First-principles data

SrPtH3 [C2/c] / r2SCAN shifted to the HSE06 gap / theoretical E_onset − E_g: 0.31 eV / optical absorption edge at 10 μm⁻¹ (direct transitions only): 2.77 eV / direct absorption coefficient at 589 nm: 0.00 per μm / ideal solar cell efficiency for a 0.5 μm thick absorber with direct absorption only: 11.6 %
Mg6Sn2Ge [P-3m1] / r2SCAN / energy above the convex hull: 14 meV/atom / cohesive energy of the solid: 2.57 eV per atom / volumetric mass density: 3.46 g/cm^3 / E_form (SOC): -0.278 eV per atom
Sr4Ga6O12S [I-43m, no. 217], biaxial ε_∥ = +1.5%, (001) plane / r2SCAN / cell volume per atom: 18.9 Å^3/atom
AgAlS2 (silver aluminum disulfide) [Aem2, no. 39] / PBEsol / volumetric mass density: 3.963 g/cm^3 / average distance from each atom to its closest neighbor: 2.288 Å / cell parameter a: 7.919 Å / b-axis lattice constant: 7.794 Å / unit-cell edge length c: 10.80 Å; vs expt.: AgAlS2 (chalcopyrite, I-42d): density = 3.94 g/cm³
RbH2TeCl8 [P-1, no. 2] / r2SCAN+rVV10 / shortest H–Cl distance: 1.30 Å / shortest Te–Cl distance: 2.45 Å / shortest Rb–Cl distance: 3.23 Å
Fm-3m Au(111) on P-31m SrSb2O6(10-11), fit 4 / r2SCAN+rVV10 / minimum distance across the interface d_min: 2.30 Å / potential step due to the interface dipole: -0.238 eV
GeO2 (germanium oxide) [Ama2, no. 40] / HSE06 / theoretical min. direct gap: 5.81 eV / theoretical SOC-corrected band gap: 5.72 eV; vs expt.: GeO2 (rutile, P42/mnm): band gap = 4.68 eV (10 K, optical absorption), band gap = 4.6 eV (single crystal, spectroscopic ellipsometry)
Y2ZnGa3 [P3m1] / r2SCAN / real part of the dielectric function at 633 nm: 6.6 / imaginary relative permittivity (2nk) at 633 nm: 21
C13H11N3OS [P-1, no. 2] / r2SCAN+rVV10 / number of 2p electrons per carbon atom in filled states: 2.7 / centroid of the occupied C 2p PDOS (E_VBM = 0): -5.26 eV / number of 1s electrons per hydrogen atom in filled states: 0.7 / centroid of the occupied H 1s PDOS (E_VBM = 0): -6.29 eV / number of 2p electrons per oxygen atom in filled states: 4.1 / centroid of the occupied O 2p PDOS (E_VBM = 0): -5.93 eV
MgTa2N4 [Cmcm, no. 63] / r2SCAN + SOC / r2SCAN band gap with spin-orbit coupling: 0.78 eV
Pb2MgCl6 [P42/mnm] / r2SCAN+rVV10 / theoretical min. direct gap: 4.06 eV / theoretical SOC-corrected band gap: 3.34 eV
Sc2Be2Se [P-6m2] / PBEsol / volumetric mass density: 3.83 g/cm^3 / energy above the convex hull of competing phases: 82 meV/atom / density of states at the Fermi level: 0.57 per eV per atom
InAlS2 [Cm] / GW (G0W0 from r2SCAN) / theoretical band gap E_g: 1.79 eV
Sr3Pd3In [Cmcm] / r2SCAN / intraband plasma frequency: 2.77 eV / Fermi-surface rms average of v_F: 3.89 ×10⁵ m/s / ρ_0λ product: 27.6 ×10⁻¹⁶ Ω m² / minimum plasma frequency: 1.90 eV / Drude plasma energy (maximum over directions): 3.55 eV / ρ × λ (best axis): 19.6 ×10⁻¹⁶ Ω m²
USnF6 [P2/c, no. 13] / r2SCAN+rVV10 / total magnetic moment per atom: 0.25 μB/atom
In2Al [Fddd, no. 70], neutral Al antisite on the In site (13-fold site), In-rich environment, 36 atoms per supercell / r2SCAN+D3(BJ)-ATM+SOC (remark: doubtful: it includes the strain energy of another functional's geometry) / formation enthalpy: 0.19 eV